r2SCAN predicts that Bi$_2$O$_2$Se (bismuth oxyselenide) (space group I4/mmm) has a wavenumber of the lowest-lying optical phonon at the Brillouin zone centre (negative if imaginary) of 20.44 1/cm, an isotropic average of the lattice thermal conductivity tensor at 300 K of 1.812 W/m·K, a κ$_L$ perpendicular to c at 300 K of 2.200 W/m·K, a phonon thermal conductivity along the c-axis at 300 K of 1.034 W/m·K and a directionally averaged lattice thermal conductivity at 300 K without isotope scattering of 1.817 W/m·K. Experiment gives it a thermal conductivity of 1 W/(m K) (polycrystal, 295 K, measured total), a thermal conductivity of 1.74 W/(m K) (single crystal, in the basal plane, 300 K, frequency-domain thermoreflectance) and a thermal conductivity of 0.92 W/(m K) (single crystal, along c, 300 K, frequency-domain thermoreflectance).

r2SCAN+U predicts that PuCdO$_4$ (space group Cmmm) has a maximum integrated spin magnetization within an atomic sphere of 1.96 Bohr magnetons.

r2SCAN gives Pt4In (space group I4/m) a Pt–Pt nearest-neighbor distance of 2.77 Å and a closest Pt–In contact distance of 2.82 Å.

r2SCAN gives a neutral vacant Ga site in GaPd$_2$La$_5$ (space group Fmmm) (supercell size: 32 atoms) a mean outward relaxation of the nearest neighbours around the defect of 0.097 Å and a max. displacement of host atoms of 0.317 Å.

r2SCAN predicts that Ga$_2$TeSe$_2$ (space group P1) (remark: doubtful) has a m$_e$* of 0.18 m_e.

r2SCAN predicts that FeAsSe (space group P21/c) has a number of electrons in occupied 4p states per Se atom of 4.2 and a VBM-referenced center of mass of the occupied Se 4p partial DOS of -4.33 eV.

r2SCAN gives the S 2p core level of Ag2In2TeS3 (space group C2) (reference: 2H-TaS2, in space group 194) a binding energy relative to the valence band maximum of 161.36 eV, a core-level shift of 0.55 eV, a core-level shift in the initial-state approximation of 0.19 eV and a final-state contribution to the core-level shift of 0.36 eV.

r2SCAN gives Pd$_2$BaGe$_3$ (space group Cmcm) a N_5d(E$_F$) of Ba in states/(eV·Ba atom) of 0.48, a N_4d(E$_F$) of Pd in states/(eV·Pd atom) of 0.35, a N_4s(E$_F$) of Ge in states/(eV·Ge atom) of 0.064 and a N_4p(E$_F$) of Ge in states/(eV·Ge atom) of 0.56.